Computed values

Q: What does r²SCAN give for the (001) surface of CaIrO3 [Cmcm] (ending in O over Ir)?
A: The electron work function is 5.4 eV.

Q: What does MACE-MPA-0 (machine-learned potential) give for PbBPO₅ [P3₂21, no. 154]?
A: The atomic volume is 12 Å³ per atom.
Experimentally, it has a volume of 11.55 Å³/atom (diffraction).

Q: What does r²SCAN give for AlCu₂PdSc₄ [R3̄m, no. 166]?
A: The bulk modulus B is 96 GPa.

Q: What does r²SCAN give for HgKCsF₆ [P3m1, no. 156] (remark: without LO-TO splitting)?
A: The highest Γ-point phonon frequency is 455 1/cm.

Task: estimate the Boltzmann equation in the hybrid HSE06 result for zircon-type VLuO₄.
Answer: proportion of lattice thermal conductivity due to interband phonon tunnelling at 300 K (Boltzmann transport, HSE06) 4.80 %, ratio of largest to smallest principal lattice thermal conductivity at 300 K from the phonon Boltzmann equation at the HSE06 level 1.24, min. principal κL (300 K, BTE, HSE06) 5.97 W/(m K), mode-averaged relative phonon linewidth ⟨Γ/ω⟩ (HSE06 + BTE, 300 K) 2.27 % and directionally averaged HSE06 κL at 300 K 6.44 W/(m K)
Experiment gives it a thermal conductivity of 9.77 W/(m K) (zircon type, along c).

Task: estimate the r²SCAN result for Ho₉CSb₅O₄ [P4/n, no. 85].
Answer: E_f -2.2 eV atom⁻¹

Task: estimate the HLE17 result for Ta₂Na₂SeS₃ [P3m1, no. 156] (remark: doubtful).
Answer: directionally averaged hole effective mass (harmonic mean) 0.592 m₀

Task: estimate the PBEsol+DMFT result for PtFeTaTi [F4̄3m, no. 216] (in the unit cell of TiTaFeCo).
Answer: highest long-lived on-site d-electron moment in the paramagnetic (PM) phase 1.123 μ_B, maximum short-time (τ = 0) d-shell moment 1.965 μ_B and quasiparticle mass enhancement 1/Z 2.137

Q: What does r2SCAN+rVV10 give for Nb₆PbCs₂Br₁₈ [R3̄, no. 148]?
A: The NN Nb–Br separation is 2.60 angstrom, the NN Pb–Br separation is 3.01 angstrom and the NN Cs–Br separation is 3.60 angstrom.

Task: estimate the r²SCAN result for orthorhombic Mo₂ZrO₈ (remark: without LO-TO splitting).
Answer: highest Γ-point phonon frequency 1015 1/cm

Task: estimate the r²SCAN result for Re₂Ta₂C₃ [R3̄m, no. 166].
Answer: density ρ 15.74 g/cm3, ΔE vs. competing phases 228 meV per atom, cohesive energy (E_coh) 7.91 eV atom⁻¹ and N(EF) 0.38 per eV per atom

Q: What does DD-RSH-CAM give for potassium substituting for barium in Y₂Ba₂O₅ [C2/m, no. 12]?
A: The (+1/0) thermodynamic transition level above the valence band edge is 1.58 eV, the (+1/0) thermodynamic transition level below the conduction band edge is 4.14 eV, the (0/-1) thermodynamic transition level above the valence band edge is 1.86 eV and the (0/-1) thermodynamic transition level below the conduction band edge is 3.85 eV.

Q: What does r²SCAN give for Pb₃Ge₂SSe₄ [R3m, no. 160]?
A: The calculated minimum direct band gap is 0.661 eV.

Q: What does r2SCAN with HSE06 band edges give for phosphorus substituting for oxygen in sinoite (Si₂ON₂)?
A: The spectral width of the emission at T = 300 K (e⁻ capture, initial q = 0) is 0.66 eV.

Task: estimate the r2SCAN+rVV10 result for ErTlSe₂ [R3̄m, no. 166] (remark: 4f levels left out).
Answer: energy above the convex hull 0.0 meV per atom, density ρ 7.88 g/cm3 and E_form (SOC) -1.566 eV atom⁻¹
As measured, ErTlSe2 (monoclinic) has a density of 7.56 g/cm³ (X-ray).

Task: estimate the PBEsol result for Y₂InScN₄ [Cm, no. 8] (remark: doubtful).
Answer: direction-averaged optical dielectric constant 9.521 and directionally averaged long-wavelength refractive index 3.086

Task: estimate the optB86b-vdW result for KI [Fm-3m].
Answer: rigidity modulus μ of the isotropic aggregate 6.80 GPa, tensile modulus (isotropic) 17.4 GPa, Poisson coefficient ν in the isotropic approximation 0.281, elastic modulus C11 34.2 GPa, elastic modulus C12 2.7 GPa and elastic modulus C13 2.7 GPa
Experiment gives it a shear modulus of 6.21 GPa, a Young's modulus of 15.34 GPa (NaCl structure, polycrystal, 298 K, Voigt-Reuss-Hill average of single-crystal constants, from single-crystal elastic constants), a Poisson's ratio of 0.29 (isotropic average of measured elastic constants), a C11 of 26.7 GPa (adiabatic) and a C12 of 4.36 GPa (NaCl type, single crystal, 298 K).

Q: What does r²SCAN give for AlGaAu₃Cu [P2₁/m, no. 11]?
A: The total DOS at the Fermi energy calculated with SOC is 0.25 per eV per atom.

Task: estimate the r2SCAN+U result for CrCuF₅ [C2/m, no. 12].
Answer: energy above the convex hull 39 meV per atom and density ρ 3.89 g/cm3

Q: What does r2SCAN+U+rVV10 give for SnCu₂RbCl₈ [P1̄, no. 2]?
A: The atomic volume is 26 Å³ per atom.

Q: What does r2SCAN+U give for Tl4CaMn3F12 [Im-3m]?
A: The electron DOS mass mde is 1.0 m₀, the electron effective density of states (Nc) at 300 K is 2.5e+19 per cm³, the E(next same-spin CB) − E(lowest CB) is 0.00 eV, the mh* is 7.2 m₀, the density of states effective mass of holes is 12 m₀ and the effective DOS Nv (T = 300 K) is 1.1e+21 per cm³.

Task: estimate the r²SCAN result for AuY₄C₂Sb [P6̄m2, no. 187].
Answer: resistivity–mean free path product along the worst axis 118 ×10⁻¹⁶ Ω m²

Task: estimate the r2SCAN+rVV10 result for NbBaS₄ [C2/c, no. 15].
Answer: g(EF) 0.24 per eV per atom

Task: estimate the r2SCAN+D3(BJ)-ATM result for Al4CO4 [Cmc21] (-0.5% biaxial strain in the (001) plane).
Answer: wavenumber of the lowest-lying optical phonon at the Brillouin zone centre (negative if imaginary) 157.1 1/cm, direction-averaged optical dielectric constant 3.138 and directionally averaged long-wavelength refractive index 1.772
When unstrained Al4CO4 (orthorhombic) is measured, the refractive index is 2.01 (at 589 nm, greatest principal value).